1. face-centered cubic Pt: PBEsol Θ_D (elastic) 236.7 K; vs lab value: Debye temperature = 240 K (compiled low-temperature limit)
2. In2GaP2As (space group I-4m2): PBEsol Θ_D (elastic) 300.9 K
3. zinc-blende LiI: PET-OMAD-S (machine-learned potential) Θ_D (elastic) 82.03 K; vs lab value: LiI (Fm-3m): Debye temperature = 200 K (from the low-temperature heat capacity)
4. hexagonal NbB2, pressure: 8 GPa: PBEsol Θ_D (elastic) 915.9 K; vs lab value: NbB2 (P6/mmm) at ambient pressure: Debye temperature = 606 K (calorimetric, low temperature, acoustic modes only convention, low-temperature heat capacity)
5. TaNbP2 (space group P-6m2): r²SCAN Θ_D (elastic) 497.8 K
6. HfWSi (space group P3m1): r²SCAN Θ_D (elastic) 214.7 K
7. Ta2WRu (space group P4/mmm): PBEsol Θ_D (elastic) 335.8 K
8. L12 Pt3Zn (space group Pm-3m): PET-OMAD-S (machine-learned potential) Θ_D (elastic) 265.8 K
9. SbAuPdSn (space group P3m1): r²SCAN Θ_D (elastic) 200.9 K
10. Ru2RhPt (space group I4/mmm): r²SCAN Θ_D (elastic) 481.9 K
11. thortveitite (Sc2Si2O7) (space group C2/m): PBEsol Θ_D (elastic) 682.5 K
12. InAl2N3 (space group P3m1): PBEsol Θ_D (elastic) 606.8 K
13. CsSnP (space group P4/nmm): PBEsol Θ_D (elastic) 133.2 K
14. orthorhombic CaCl2 (space group Pnnm): LDA Θ_D (elastic) 247.3 K
15. TiTaB2 (space group P4/mmm): PBEsol Θ_D (elastic) 569.8 K
16. Tl (space group P63/mmc), at 0.5 GPa: PBEsol Θ_D (elastic) 82.17 K; vs lab value: Tl (hexagonal, P63/mmc) at ambient pressure: Debye temperature = 96 K
17. CdZnTe2 (space group P-4m2): PBEsol Θ_D (elastic) 187.3 K
18. AlP (space group I-4m2): PET-OMAD-S (machine-learned potential) Θ_D (elastic) 518.2 K; vs lab value: AlP (F-43m): Debye temperature = 687 K (300 K)
19. In2GaP3 (space group I-4m2): PBEsol Θ_D (elastic) 328.0 K
20. L10 PdZn (space group P4/mmm): PBEsol Θ_D (elastic) 329.2 K
21. TiRhAl2 (space group P3m1): PBEsol Θ_D (elastic) 437.9 K
22. Sr2TeO (space group P4/mmm): PBEsol Θ_D (elastic) 272.1 K
23. TaW2Mo (space group F-43m): PBEsol Θ_D (elastic) 365.1 K
24. WSiC2 (space group P3m1): PBEsol Θ_D (elastic) 532.3 K
25. Mo2AsP (space group P-6m2): PBEsol Θ_D (elastic) 529.8 K
26. IrCuAl2 (space group P4/mmm): PBEsol Θ_D (elastic) 409.5 K
27. RbAgBr2 (space group P4/mmm): PBEsol Θ_D (elastic) 145.1 K